DFT results

Within DFT-r2SCAN, NiP4 [C2/m] is found to have a Ni 3d electron count per atom (filled states) of 8.8, a DOS-weighted average of E − EF over occupied Ni 3d states of -3.08 eV, a P 3p electron count per atom (filled states) of 3.4 and a DOS-weighted average of E − EF over occupied P 3p states of -5.37 eV. A (010) slab of Rb2TiBr4I2 [C2/m] (3.7-Å-thick slab) was studied in DFT-r2SCAN, where its surface EA equals 4.70 eV. Within DFT-r2SCAN, Y3MgPd8 [R3m] is found to have a lightness (L*) of 81, a CIE a* of -3, a CIELAB b* (+ yellow, − blue) of 4 and a chroma in the CIE L*a*b* colour space of 5. Ge_As in orthorhombic SiAs2 (4h site at (0.1, 0.61, 0.5)) was studied in r2SCAN+rVV10 with HSE06 band edges, where its ZPL (e⁻ capture at q = 0) equals 0.99 eV, its Franck–Condon shift for electron capture at charge 0 equals 0.25 eV, its ⟨ħω⟩ (e⁻ capture, initial q = 0) equals 21 meV, its lower-bound estimate of the Huang–Rhys parameter S for electron trapping in charge state 0 equals 12.1, its classical barrier for nonradiative electron capture in the 0 charge state equals 0.55 eV and its emission peak energy for radiative electron capture in charge state 0 equals 0.74 eV. Y3Rh2AuIn3 [P-62m] was studied in PET-OMAD-S (machine-learned potential), where its minimum optical phonon frequency ω_min at the Γ point (imaginary modes negative) equals 67.85 cm^-1. ordered BaMg0.5Hg0.5As2 [I-4m2] was studied in rVV10 (remark: doubtful: it includes the strain energy of another functional's geometry), where its enthalpy of formation equals -0.66 eV per atom. Holes in C5H5N2NaO4 [P-1] was studied in r2SCAN + spin-orbit coupling, where its absolute Seebeck coefficient S(T = 600 K) at doping level N = 1e+18 cm⁻³ equals 714 uV/K, its absolute Seebeck coefficient S(T = 600 K) at doping level N = 1e+19 cm⁻³ equals 515 uV/K, its absolute Seebeck coefficient S(T = 600 K) at doping level N = 1e+20 cm⁻³ equals 317 uV/K and its absolute Seebeck coefficient S(T = 600 K) at doping level N = 1e+21 cm⁻³ equals 128 uV/K. Within r2SCAN + spin-orbit coupling, p-type carriers in Ag3CuIn4Te8 [P-4] (remark: The undoped crystal's own electrons and holes change the coefficient by 10 μV/K or more up to 10¹⁸ per cm³ at 600 K and up to 10¹⁹ at 900 K, and the second set's often at heavier doping and lower temperature too. Those values, of which some even have their sign reversed, hang on the gap, and on giving electrons and holes the same relaxation time. r2SCAN usually makes a gap too narrow. HSE06 gives these bands a gap of 0.77 eV) is found to have an absolute Seebeck coefficient S(T = 900 K) at doping level N = 1e+18 cm⁻³ of -101 uV/K, an absolute Seebeck coefficient S(T = 900 K) at doping level N = 1e+19 cm⁻³ of 290 uV/K, an absolute Seebeck coefficient S(T = 900 K) at doping level N = 1e+20 cm⁻³ of 221 uV/K and an absolute Seebeck coefficient S(T = 900 K) at doping level N = 1e+21 cm⁻³ of 85 uV/K. hexagonal HoMnO3 [P63cm] was studied in LAK, where its elastic stiffness c33 equals 323 GPa, its elastic stiffness c44 equals 102 GPa and its elastic stiffness c66 equals 60.5 GPa. Within r2SCAN+rVV10 shifted to the HSE06 gap, CsMgPuTe3 [Cmcm] is found to have an ε∞ of 5.31. Within DFT-r2SCAN, AgIr2Cu [P4/mmm] (constrained to the RuIr2Cu lattice) is found to have a D(E) averaged from about 0.2 eV below to about 0.2 eV above EF of 1.470 states/eV per atom, a mean Fermi velocity ⟨vF⟩ of 3.159 10⁵ m/s, an intraband plasma frequency ωp (isotropic average) of 7.014 eV, a basal-plane Drude plasma energy ħω_p of 7.589 eV, a Drude plasma energy ħω_p along the c axis of 5.690 eV and a ρ × λ (directional average) of 4.854 10⁻¹⁶ Ω m². Within DFT-r2SCAN, ordered Ti2BiSb2.5As0.5 [Amm2] (+2.4% (010) biaxial strain) is found to have a lattice constant a of 5.981 Å, a lattice constant b of 9.344 Å, a c lattice constant of 9.652 Å, a mass per unit volume of 7.961 g cm⁻³, an avg. NN distance rNN of 2.873 Å and a minimum first-shell coordination distance d_min of Bi of 2.880 Å. Within DFT-r2SCAN, Hf4Ta2C3As3 [C2/c] is found to have a principal EFG component Vzz at the Ta site of 5.24 ×10²¹ V/m², a Ta-site field-gradient asymmetry parameter of 0.44, a Ta quadrupolar coupling constant CQ (absolute value) of 402 MHz and a highest Ta NQR frequency of 84.4 MHz. Within DFT-HSE06, CuAlTe2 [I-42d] (temperature: 300) is found to have a κL along c at 300 K (HSE06, phonon BTE) of 8.47 W/(m K). Experimentally, CuAlTe2 (I-42d) has a thermal conductivity of 5.6 W/(m K) (300 K, less the electrons' part). Within rSCAN, NaRhSe2 [R3m] (on the lattice of AgRhSe2) is found to have a theoretical minimum direct energy gap of 1.166 eV. HgGa4As4Se [R3m] was studied in Boltzmann equation in r2SCAN+rVV10, where its relative coherence contribution to the lattice thermal conductivity at 300 K (BTE, r2SCAN) equals 4.07 %, its ratio of largest to smallest principal lattice thermal conductivity at 300 K from the phonon Boltzmann equation at the r²SCAN level equals 5.56, its lattice thermal conductivity along the least conductive direction at 300 K (BTE, r2SCAN) equals 0.93 W/(m K), its mean fractional phonon linewidth at T = 300 K from r²SCAN Boltzmann transport calculations equals 3.31 % and its r2SCAN BTE lattice thermal conductivity at 300 K, averaged over x, y and z equals 3.77 W/(m K). MnFe(BO3)2 [P-1] was studied in r2SCAN+U, where its Curie point Tc equals 148 K, its molecular-field ordering temperature equals 223 K, its Weiss temperature equals -246 K, its energy span of the magnon dispersion equals 30 meV, its stiffness constant D in the magnon dispersion E = Dq² equals 410 meV Å² and its Aex equals 1.8 pJ/m. Ag2HgSiS4 [Pmn21] was studied in r2SCAN + spin-orbit coupling (remark: The undoped crystal's own electrons and holes change the coefficient by 10 μV/K or more up to 10¹⁸ per cm³ at 900 K, and the second set's often at heavier doping and lower temperature too. Those values hang on the gap, and on giving electrons and holes the same relaxation time. r2SCAN usually makes a gap too narrow. HSE06 gives these bands a gap of 1.65 eV), where its intrinsic electrical conductivity in the a direction divided by the relaxation time at 600 K equals 0.00057 ×10¹⁸ per Ω m s, its intrinsic electrical conductivity in the a direction divided by the relaxation time at 900 K equals 0.022 ×10¹⁸ per Ω m s, its b-axis electrical conductivity per relaxation time σ/τ of the undoped material at 600 K equals 0.00035 ×10¹⁸ per Ω m s, its b-axis electrical conductivity per relaxation time σ/τ of the undoped material at 900 K equals 0.013 ×10¹⁸ per Ω m s, its intrinsic c-axis conductivity per unit relaxation time (σc/τ) at T = 600 K equals 0.00041 ×10¹⁸ per Ω m s and its intrinsic c-axis conductivity per unit relaxation time (σc/τ) at T = 900 K equals 0.016 ×10¹⁸ per Ω m s. Hf2Si [I4/mcm] was studied in DFT-r2SCAN, where its average Bader charge of Hf equals 0.84 e and its average Bader charge of Si equals -1.67 e. (SF3)(BF4) [Pnma] was studied in DFT-r2SCAN, where its average volume per atom equals 13.3 Å³ per atom. Experiment gives (SF3)(BF4) (Pnma) a volume of 13.77 Å³/atom (diffraction). Ca3YRhO6 [R-3c] (evaluated at temperature T = 300 K) was studied in DFT-r2SCAN, where its 50% quantile of the κL-weighted phonon frequency distribution equals 82 cm^-1 and its 90% quantile of the κL-weighted phonon frequency distribution equals 263 cm^-1. Within r2SCAN+U+rVV10, FeAuCl5 [P-1] is found to have a Fe–Cl nearest-neighbor distance of 2.15 Å and an Au–Cl nearest-neighbor distance of 2.34 Å. rock-salt NbC was studied in DFT-HSE06 (remark: without LO-TO splitting), where its highest phonon wavenumber at q = 0 (without LO–TO splitting) equals 544 cm^-1. As measured, it has a zone-centre TO phonon of 17 THz (zone-centre optical mode, TO and LO not distinguished). Within DFT-r2SCAN, Ag5F8 [C2/m] is found to have an Ag–F nearest-neighbor distance of 2.05 Å. Cu2CdSiS4 [Pmn21] was studied in DFT-r2SCAN, where its C44 equals 26.0 GPa, its C55 equals 27.3 GPa and its C66 equals 28.5 GPa. Cs2RbTlCl4 [P2/m] was studied in r2SCAN+rVV10, where its average Bader charge of Cs equals 0.85 e, its average Bader charge of Rb equals 0.85 e, its average Bader charge of Tl equals 0.73 e and its average Bader charge of Cl equals -0.82 e. LaZn [Pmma] was studied in DFT-r2SCAN, where its La 5d PDOS at EF (states/eV/La atom) equals 1.47, its La 4f PDOS at EF (states/eV/La atom) equals 0.15 and its Zn 3d PDOS at EF (states/eV/Zn atom) equals 0.019. AgPb2NpS5 [Cmc21] was studied in r2SCAN+rVV10, where its principal EFG component Vzz at the Ag site equals -8.69 ×10²¹ V/m² and its Ag-site field-gradient asymmetry parameter equals 0.72. Within r2SCAN+rVV10, Y2ThUAs4 [P2/m] is found to have a N(EF) with SOC of 0.31 per eV per atom. Within r2SCAN+rVV10, ordered Hg0.5Zn0.5Te [I-42d] (evaluated at temperature T = 300 K) is found to have a lattice thermal conductivity κL of an individual 100 nm crystallite along the a axis of 0.68 W/(m K), a κL along b in a single 100 nm grain of 0.68 W/(m K) and an intragranular κ_lat along the c axis (grain size 100 nm) of 0.64 W/(m K). Within r2SCAN+rVV10 with HSE06 band edges, I4/mcm Hf2Si(101) on P42/nmc HfO2(001) (remark: this method failed a lab check: a barrier's change between two metals on one substrate) is found to have an electron injection barrier of 1.66 eV and a hole injection barrier of 4.64 eV. Within DFT-HSE06, Cu2ScCrO4 [P-3m1] is found to have a theoretical Eg of 3.11 eV.